r2SCAN + spin-orbit coupling run on C8H20AlNO (space group P-1) finished: spin-orbit-induced spin splitting in the valence band = 0.00 meV, valence-band spin-splitting constant = 0.00 eV Å, conduction-band spin splitting = 0.00 meV, conduction-band spin-splitting coefficient α = 0.00 eV Å
r2SCAN meta-GGA run on Y2RhGe2 (space group P4/mbm) finished: yttrium electric field gradient (Vzz) = 1.82 ×10²¹ V/m², Y quadrupolar asymmetry parameter ηQ = 0.92, rhodium electric field gradient (Vzz) = -4.46 ×10²¹ V/m², Rh quadrupolar asymmetry parameter ηQ = 0.00, germanium electric field gradient (Vzz) = -9.57 ×10²¹ V/m², Ge quadrupolar asymmetry parameter ηQ = 0.87
HSE06 hybrid DFT run on Ba4Nb2TcO12 (space group R3m) finished: theoretical band gap = 1.5 eV
r2SCAN meta-GGA run on CsBiO2 (space group C2/c) finished: O2 release energy = 4.71 eV per molecule, mass loss as O2 in the first decomposition step = 6.0 %
r2SCAN meta-GGA run on Zr2RuZn3 (space group R-3m) finished: spectral width of the indefinite-permittivity range = 0.00 eV, absorptive part ε2 of the interband dielectric function averaged from 800 to 2500 nm = 41
r2SCAN meta-GGA run on PrCoSi (space group P4/nmm) finished: absorption cross section per unit volume of a small sphere in water from 400 to 700 nm = 16 μm²/μm³, absorption cross section per unit volume of a small sphere in water from 700 to 1350 nm = 5.8 μm²/μm³
r2SCAN meta-GGA run on LaPtAs (space group I41md) finished: volume = 23 A^3/atom
r2SCAN meta-GGA run on YSc3S6 (space group P21/m) finished: yttrium electric field gradient (Vzz) = 1.15 ×10²¹ V/m², Y quadrupolar asymmetry parameter ηQ = 0.87
r2SCAN with HSE06 band edges run on Ag2Ga2TeS3 (space group C2), Te vacancy (V_Te), growth conditions most conducive to defect formation finished: energy of formation for net charge +2 with the electron chemical potential at the VBM = 0.45 eV, energy of formation for net charge +1 with the electron chemical potential at the VBM = 1.78 eV, energy of formation for net charge 0 with the electron chemical potential at the VBM = 1.97 eV, energy of formation for net charge -1 with the electron chemical potential at the VBM = 3.20 eV, energy of formation for net charge -2 with the electron chemical potential at the VBM = 4.86 eV
r2SCAN with HSE06 band edges run on orthorhombic dicalcium germanide, Ca-site Mg (Mg_Ca), 4c site (0.15, 0.25, 0.58), most favorable growth conditions for this defect finished: formation energy with the Fermi level at midgap = 0.19 eV
r2SCAN+U+rVV10 run on Mn2PdO6 (space group C2/m), 600 K finished: median heat-carrier speed in the least thermally conductive direction = 1.4 km s⁻¹, median relaxation time τ of the heat carriers in the most thermally resistive direction = 21 ps
r2SCAN meta-GGA run on La3SnO2 (space group I4/mmm), (101) surface, ending in half a plane of Sn over La finished: vertical relaxation of surface tin (negative towards the centre of the slab) = -0.29 Å
r2SCAN+rVV10 run on MgNiGe3As4 (space group P-1) finished: volume = 21 A^3/atom
r2SCAN with HSE06 band edges run on BaZn2O3 (space group Immm), Zn-on-Ba antisite defect (Zn_Ba), growth conditions most conducive to defect formation (remark: further charges may be stable) finished: energy of formation for net charge 0 with the electron chemical potential at the VBM = 1.93 eV, energy of formation for net charge -1 with the electron chemical potential at the VBM = 4.69 eV, energy of formation for net charge -2 with the electron chemical potential at the VBM = 7.44 eV
rVV10 run on SiSTe (space group R-3m), +1.5% (0001) biaxial strain, out-of-plane dimension fixed finished: lowest optical-branch frequency at the BZ center (negative for an imaginary mode) = 22.43 cm-1
SCAN run on Na2MnGe2Se6 (space group I4/mcm) finished: volume = 26 A^3/atom; vs lab value: volume = 26.19 Å³/atom (153 K, diffraction)
HSE06 hybrid DFT run on CuAsTeSe (space group R3m) finished: theoretical minimum direct band gap = 0.88 eV, theoretical fundamental gap including spin–orbit effects = 0.46 eV, theoretical minimum vertical band gap in the presence of SOC = 0.57 eV
r2SCAN meta-GGA run on CsNbTeO6(011) surface (space group Ima2) finished: E_surf = 1.1 J m⁻²
r2SCAN + spin-orbit coupling run on alpha-sodium hydroxide, holes finished: maximum power factor per unit relaxation time (PF/τ) at 300 K = 31 ×10¹⁰ W/(m K² s), maximum power factor per unit relaxation time (PF/τ) at 600 K = 58 ×10¹⁰ W/(m K² s), maximum power factor per unit relaxation time (PF/τ) at 900 K = 73 ×10¹⁰ W/(m K² s)
r2SCAN meta-GGA run on HoFe2Al (space group Pmma) (remark: 4f moments left out; the magnetic order is undecided) finished: largest atomic magnetic moment = 2.47 μ_B, saturation magnetization = 0.72 T, absolute spin polarisation at the Fermi level = 11 %, magnetic energy difference ΔE = E_other − EFM (lowest-energy other order) = 3 meV per magnetic atom
r2SCAN+rVV10 run on HgGeSe (space group Cmme) finished: width of the hyperbolic energy window = 0.14 eV, C* value in CIELAB colour space = 3, CIE 1976 lightness (L*) = 81, color coordinate a* = -1, b* component in CIE L*a*b* color space = -2, smallest principal plasma frequency ħω_p = 3.66 eV
r2SCAN with HSE06 band edges run on Y3CuO6 (space group P-1), Cu vacancy, in equilibrium with the phases into which the crystal would decompose finished: energy of formation for net charge +3 with the electron chemical potential at the VBM = 0.22 eV, energy of formation for net charge +2 with the electron chemical potential at the VBM = 0.91 eV, energy of formation for net charge +1 with the electron chemical potential at the VBM = 1.79 eV, energy of formation for net charge 0 with the electron chemical potential at the VBM = 2.94 eV, energy of formation for net charge -1 with the electron chemical potential at the VBM = 4.10 eV, energy of formation for net charge -3 with the electron chemical potential at the VBM = 7.11 eV
DFT (PBEsol) run on C15 ScAl2 (space group Fd-3m), Al-site Ge (Ge_Al), site fraction 1/16 finished: substitution energy E_sub = -0.2 eV
r2SCAN+U run on CoCr8Hf7F48 (space group P-1) finished: ΔHf = -3.4 eV per atom
r2SCAN meta-GGA run on boron (B) (space group C2/m), spin-paired calculation finished: theoretical minimum direct band gap = 1.21 eV; vs lab value: B (amorphous): smallest direct gap = 2.08 eV (298 K, onset of direct absorption, tentative assignment, 0.37 um film, optical absorption)
r2SCAN meta-GGA run on CrCo2GaC (space group P4/mmm) finished: Ga 4p orbital occupancy per atom = 2.4, occupied Ga 4p band centre relative to EF = -3.89 eV, C 2p orbital occupancy per atom = 3.4, occupied C 2p band centre relative to EF = -5.66 eV
DFT (PBEsol) run on SnVGe2 (space group Pmc21) (remark: doubtful) finished: electronic density of states near the Fermi level (within about 0.2 eV) = 0.738 states/eV per atom
HSE06 hybrid DFT run on Na2TlCrCl8 (space group P2/m) finished: largest absolute integrated magnetization in any Cr atomic sphere = 2.74 μ_B
r2SCAN with HSE06 band edges run on bixbyite In2O3 (space group Ia-3), Cl on O's site, in the growth that favours it most (remark: further charges may be stable) finished: energy of formation for net charge 0 with the electron chemical potential at the VBM = 1.57 eV
r2SCAN+U+rVV10 run on TbMnInBr6 (space group P-31c) finished: volume = 34 A^3/atom
r2SCAN meta-GGA run on 6H-zinc selenide(10-10) surface, top layer ZnSe, then ZnSe finished: WF = 4.2 eV; vs lab value: ZnSe (F-43m): work function = 4.84 eV
r2SCAN+rVV10 run on CsPdHBr6 (space group P-1) finished: cesium electric field gradient (Vzz) = -4.16 ×10²¹ V/m², Cs quadrupolar asymmetry parameter ηQ = 0.67, Cs quadrupolar coupling magnitude = 0.345 MHz, highest Cs NQR frequency = 0.070 MHz, hydrogen electric field gradient (Vzz) = 0.47 ×10²¹ V/m², H quadrupolar asymmetry parameter ηQ = 0.27